DFT (PBE) predicts that CsGaSi2S6 in P1 has a volume of 26 Å^3/atom.

HSE06+D3 predicts that Hg2HfCl6 in P-1, triclinic has a volume of 26 Å^3/atom.

In experiments on LuMg (Pm-3m), the volume is 25.89 Å³/atom (diffraction). DFT (r2SCAN) predicts that B2 LuMg has a volume of 26 Å^3/atom.

DFT (r2SCAN) predicts that InSnTe2 in I41/amd, tetragonal has a volume of 31 Å^3/atom.